Values from experiment

[experimental] C4H4ClN2 (P-1, 44 atoms per cell, 120 K, diffraction): cell volume = 472.8 Å³, or 10.74 Å³ per atom
[experimental] AgGaS2 (chalcopyrite, I-42d, 16 atoms per cell, 301 K, X-ray powder diffraction): cell volume = 341.2 Å³, or 21.32 Å³ per atom